Experiments find that TbSe (NaCl type, Fm-3m, 8 atoms per cell) has a volume of the conventional unit cell of 189.1 Å³.
Experiment gives C8H9 (P21/c, 68 atoms per cell, 293 K, diffraction) a volume of the conventional unit cell of 640.6 Å³.